Calculated properties

Formula, Symmetry, Theory, Result, observed
monoclinic PdTa₂Se₄S₂, C2/m, r2SCAN+rVV10, energy above hull 0.0 meV/atom; cohesive energy 5.09 eV/atom; states at Fermi level 0.14 per eV per atom; unenhanced Sommerfeld coefficient 2.88 mJ/(mol K²); density 7.26 g/cm³; formation energy with spin-orbit coupling -0.853 eV/atom, -
orthorhombic Al₅Ag₃Ca₂, Ibam, DFT (r2SCAN), energy above hull 44 meV/atom; cohesive energy 3.34 eV/atom; states at Fermi level 0.41 per eV per atom; unenhanced Sommerfeld coefficient 9.6 mJ/(mol K²); density 4.35 g/cm³, -
monoclinic Ir₂MnCa₂, C2/c, DFT (r2SCAN), energy above hull 0.0 meV/atom; cohesive energy 4.77 eV/atom; states at Fermi level 0.70 per eV per atom; unenhanced Sommerfeld coefficient 8.20 mJ/(mol K²); density 8.26 g/cm³; formation energy with spin-orbit coupling -0.428 eV/atom, -
hexagonal La₈Te, P6̄2m, DFT (r2SCAN), energy above hull 43 meV/atom; cohesive energy 4.11 eV/atom; states at Fermi level 1.34 per eV per atom; unenhanced Sommerfeld coefficient 28.44 mJ/(mol K²); density 6.19 g/cm³; formation energy with spin-orbit coupling -0.363 eV/atom, -
BaPd5Si2, Immm, DFT (r2SCAN), energy above hull 4 meV/atom; cohesive energy 4.69 eV/atom; states at Fermi level 0.42 per eV per atom; unenhanced Sommerfeld coefficient 8.00 mJ/(mol K²); density 8.35 g/cm³, -
tetragonal Sn₄Fe, I4/mmm, DFT (r2SCAN), energy above hull 153 meV/atom; cohesive energy 3.39 eV/atom; states at Fermi level 0.37 per eV per atom; unenhanced Sommerfeld coefficient 4.30 mJ/(mol K²); density 7.34 g/cm³; formation energy with spin-orbit coupling 0.155 eV/atom, -
orthorhombic Zn₅Au₂Y, Immm, DFT (r2SCAN), energy above hull 33 meV/atom; cohesive energy 2.68 eV/atom; states at Fermi level 0.34 per eV per atom; unenhanced Sommerfeld coefficient 6.48 mJ/(mol K²); density 9.56 g/cm³; formation energy with spin-orbit coupling -0.406 eV/atom, -
BaZn2F7, Cmmm, DFT (r2SCAN), energy above hull 80 meV/atom; cohesive energy 3.88 eV/atom; states at Fermi level 0.38 per eV per atom; unenhanced Sommerfeld coefficient 9.0 mJ/(mol K²); density 5.07 g/cm³, -
tetragonal Al₃RhLa, I4mm, DFT (r2SCAN), energy above hull 73 meV/atom; cohesive energy 4.76 eV/atom; states at Fermi level 0.60 per eV per atom; unenhanced Sommerfeld coefficient 7.05 mJ/(mol K²); density 5.32 g/cm³, -
monoclinic Fe₂Mn₅, C2/c, DFT (r2SCAN), energy above hull 81 meV/atom; cohesive energy 3.56 eV/atom; states at Fermi level 0.54 per eV per atom; unenhanced Sommerfeld coefficient 8.96 mJ/(mol K²); density 6.88 g/cm³, -
hexagonal Fe₆HfGe₆, P6/mmm, DFT (r2SCAN), energy above hull 0.0 meV/atom; cohesive energy 4.61 eV/atom; states at Fermi level 0.22 per eV per atom; unenhanced Sommerfeld coefficient 6.9 mJ/(mol K²); density 8.78 g/cm³; formation energy with spin-orbit coupling -0.173 eV/atom, -
tetragonal Bi₂La₄O, I4/mmm, r2SCAN+rVV10, energy above hull 81 meV/atom; cohesive energy 5.16 eV/atom; states at Fermi level 0.64 per eV per atom; unenhanced Sommerfeld coefficient 10.57 mJ/(mol K²); density 7.90 g/cm³; formation energy with spin-orbit coupling -1.592 eV/atom, -
hexagonal Ga₅RhZr₃, P6̄2m, DFT (r2SCAN), energy above hull 0.0 meV/atom; cohesive energy 4.82 eV/atom; states at Fermi level 0.33 per eV per atom; unenhanced Sommerfeld coefficient 7.02 mJ/(mol K²); density 7.79 g/cm³, -
orthorhombic Pd₂Mg₄Sc₅, Pbam, DFT (r2SCAN), energy above hull 0.0 meV/atom; cohesive energy 3.59 eV/atom; states at Fermi level 0.90 per eV per atom; unenhanced Sommerfeld coefficient 23.2 mJ/(mol K²); density 3.77 g/cm³, -
orthorhombic Al₅Ag₂La, Immm, DFT (r2SCAN), energy above hull 35 meV/atom; cohesive energy 3.73 eV/atom; states at Fermi level 0.33 per eV per atom; unenhanced Sommerfeld coefficient 6.16 mJ/(mol K²); density 5.20 g/cm³, -
rhombohedral Fe₃VZr₂, R3̄m, DFT (r2SCAN), energy above hull 5 meV/atom; cohesive energy 5.16 eV/atom; states at Fermi level 0.72 per eV per atom; unenhanced Sommerfeld coefficient 10.14 mJ/(mol K²); density 7.22 g/cm³, -
tetragonal Zn₃CoTi₄, P4/mmm, DFT (r2SCAN), energy above hull 29 meV/atom; cohesive energy 3.76 eV/atom; states at Fermi level 0.45 per eV per atom; unenhanced Sommerfeld coefficient 8.56 mJ/(mol K²); density 6.21 g/cm³, -
ScZr2Ru, P4mm, DFT (r2SCAN), energy above hull 45 meV/atom; cohesive energy 5.76 eV/atom; states at Fermi level 0.70 per eV per atom; unenhanced Sommerfeld coefficient 6.56 mJ/(mol K²); density 6.67 g/cm³, -
tetragonal PdNi₉Ti₂, P4/mmm, DFT (r2SCAN), energy above hull 69 meV/atom; cohesive energy 4.88 eV/atom; states at Fermi level 0.85 per eV per atom; unenhanced Sommerfeld coefficient 24.1 mJ/(mol K²); density 8.78 g/cm³, -
tetragonal MoW₂V, P4/mmm, DFT (r2SCAN), energy above hull 22 meV/atom; cohesive energy 6.64 eV/atom; states at Fermi level 0.35 per eV per atom; unenhanced Sommerfeld coefficient 3.32 mJ/(mol K²); density 14.13 g/cm³; formation energy with spin-orbit coupling -0.070 eV/atom, -
Ta2ReSeS5, Cm, r2SCAN+rVV10, energy above hull 0.0 meV/atom; cohesive energy 5.79 eV/atom; states at Fermi level 0.36 per eV per atom; unenhanced Sommerfeld coefficient 7.56 mJ/(mol K²); density 7.60 g/cm³; formation energy with spin-orbit coupling -1.031 eV/atom, -
orthorhombic AlCo₂Sc₆, Immm, DFT (r2SCAN), energy above hull 13 meV/atom; cohesive energy 4.38 eV/atom; states at Fermi level 0.85 per eV per atom; unenhanced Sommerfeld coefficient 18.09 mJ/(mol K²); density 3.91 g/cm³, -
orthorhombic In₄MgSr, Immm, DFT (r2SCAN), energy above hull 35 meV/atom; cohesive energy 2.53 eV/atom; states at Fermi level 0.36 per eV per atom; unenhanced Sommerfeld coefficient 5.10 mJ/(mol K²); density 5.71 g/cm³, -
hexagonal GaPt, P6₃/mmc, DFT (r2SCAN), energy above hull 0.0 meV/atom; cohesive energy 4.97 eV/atom; states at Fermi level 0.23 per eV per atom; unenhanced Sommerfeld coefficient 1.08 mJ/(mol K²); density 13.04 g/cm³; formation energy with spin-orbit coupling -0.674 eV/atom, "GaPt (P213): formation enthalpy = -114.6 kJ/mol (298 K, direct synthesis calorimetry)"